Q: What does DFT-HSE06 give for CaZnGa3 (space group #119)?
A: The C33 is 139.7 GPa, the C44 is 45.03 GPa, the Hill-averaged Poisson ratio is 0.212, the longitudinal sound speed in the polycrystalline material is 4.651 km/s, the polycrystalline shear wave velocity is 2.810 km/s and the θ_D^el is 343.3 K.

Task: estimate the rVV10 result for ZrTiSe2Te2 (space group #156) (-0.5% strain applied along the [11-20] axis) (remark: without LO-TO splitting).
Answer: highest phonon wavenumber at q = 0 (without LO–TO splitting) 263 cm^-1

Task: estimate the r2SCAN+rVV10 result for AsSeCl (space group P21/c).
Answer: calculated minimum direct band gap 1.75 eV

Q: What does DFT-r2SCAN give for Mn2Al5 (space group #194)?
A: The Fermi-level density of states is 0.28 per eV per atom.

Q: What does DFT-r2SCAN give for Ca2AuP (space group #225)?
A: The formation energy per atom is -1.04 eV atom⁻¹.

Task: estimate the DFT-r2SCAN result for Cs3PmNb2O8 (space group #164).
Answer: valence-band separation E_v1 − E_v2 0.00 eV

Q: What does DFT-r2SCAN give for AcRuPN (space group #129)?
A: The mean Bader atomic volume of actinium is 22.9 Å3, the mean Bader atomic volume of ruthenium is 16.3 Å3, the mean Bader atomic volume of phosphorus is 11.9 Å3 and the mean Bader atomic volume of nitrogen is 16.2 Å3.

Q: What does r2SCAN + SOC give for AgScTe2 (space group P-4m2)?
A: The r²SCAN bandgap including SOC is 1.43 eV.

Task: estimate the DFT-r2SCAN result for Mn2WAl (space group #123).
Answer: Fermi-level density of states 0.46 per eV per atom

Task: estimate the SCAN result for Sn2Ge2Si3 (space group R3m) (+1.6% biaxial strain in the (0001) plane).
Answer: volume 25.4 Å³/atom

Q: What does DFT-r2SCAN give for Mg2Ni3Zn (space group #194)?
A: The elastic tensor component C11 is 192 GPa, the elastic tensor component C12 is 90.3 GPa, the elastic tensor component C13 is 83.5 GPa, the elastic tensor component C33 is 203 GPa and the elastic tensor component C44 is 45.3 GPa.

Task: estimate the PET-MAD-S 1.6+D3(BJ) (machine-learned potential) result for Ag2CdSiTe4 (space group #121) (remark: without LO-TO splitting).
Answer: highest phonon wavenumber at q = 0 (without LO–TO splitting) 345 cm^-1

Q: What does r2SCAN+rVV10 give for the KNH2(001) surface (space group #11) (terminated by 2 H, with N beneath)?
A: The surface energy per unit area is 0.17 J m-2.

Q: What does DFT-r2SCAN give for thoreaulite (SnTa2O6)?
A: The shear modulus is 71.4 GPa, the Young's modulus is 180 GPa, the Poisson's ratio σ is 0.26, the density is 8.20 g/cm^3, the bulk modulus −V(∂P/∂V) is 121 GPa and the universal elastic anisotropy (A_U) is 0.74.

Task: estimate the DFT-r2SCAN result for Li7US6 (space group #146).
Answer: energy above hull (E_hull) 19 meV atom⁻¹, cohesive energy E_c 3.99 eV atom⁻¹, density 3.06 g/cm^3 and formation energy with SOC -1.548 eV atom⁻¹

Q: What does DFT-r2SCAN give for RuAl2 (space group #70)?
A: The shear modulus is 115 GPa, the Young's modulus is 286 GPa, the Poisson's ratio σ is 0.24, the density is 6.24 g/cm^3, the bulk modulus −V(∂P/∂V) is 183 GPa and the universal elastic anisotropy (A_U) is 0.28.
When RuAl2 (Fddd) is measured, the density is 6.206 g/cm³ (X-ray).

Q: What does r2SCAN+U give for MgZnMnO4 (space group Imma) (at 600 K)?
A: The intragrain lattice thermal conductivity along a for a grain size of 100 nm is 7.0 W/m-K, the single-grain lattice thermal conductivity κ_l (b axis, 100 nm grain) is 5.5 W/m-K and the κ_L ∥ c (within one 100 nm grain) is 5.5 W/m-K.

Task: estimate the DFT-r2SCAN result for Ti5NbGa3 (space group P63/mcm).
Answer: d_NN(Ti–Ga) 2.61 Å, closest Nb–Nb contact distance 2.72 Å and closest Ti–Ti contact distance 2.72 Å

Task: estimate the DFT-r2SCAN result for MgZn3S4 (space group Cm).
Answer: calculated bandgap 2.94 eV
Measurements on Zn0.75Mg0.25S (alloy, P63mc) find a band gap of 3.95 eV (film, 300 K, optical transmission).

Task: estimate the DFT-r2SCAN result for Ge2SeS (space group #11).
Answer: fixed-lattice dE_VBM/dT at 300 K 0.07 meV/K, fixed-lattice zero-point renormalisation of the valence band edge 27 meV and fixed-lattice ΔE_VBM(300 K) 36 meV

Task: estimate the DFT-r2SCAN result for La2MgNi2 (space group P4/mbm).
Answer: ε″ (interband, 3 eV) 9.5 and ε″ (interband, 5 eV) 4.8

Q: What does DFT-HSE06 give for a substitutionally disordered alloy of In4.5Ga2.5Te10 (space group #155)?
A: The calculated E_gap with SO coupling is 1.67 eV, the calculated minimum direct band gap is 1.77 eV and the calculated bandgap bowing coefficient b is 0.00 eV.

Q: What does MACE-MPA-0 (machine-learned potential) give for LuAlTa2O8 (space group Imm2)?
A: The compression modulus is 195 GPa.

Task: estimate the r2SCAN+rVV10 result for C9H14Br2N4 (space group #11).
Answer: calculated bandgap 3.44 eV